Electron affinity
- manganese (Mn): no stable anion
- iron (Fe): 0.15 eV
- cobalt (Co): 0.66 eV
- nickel (Ni): 1.16 eV
- copper (Cu): 1.24 eV
- zinc (Zn): no stable anion
- gallium (Ga): 0.30 eV
- germanium (Ge): 1.23 eV
- arsenic (As): 0.80 eV
- selenium (Se): 2.02 eV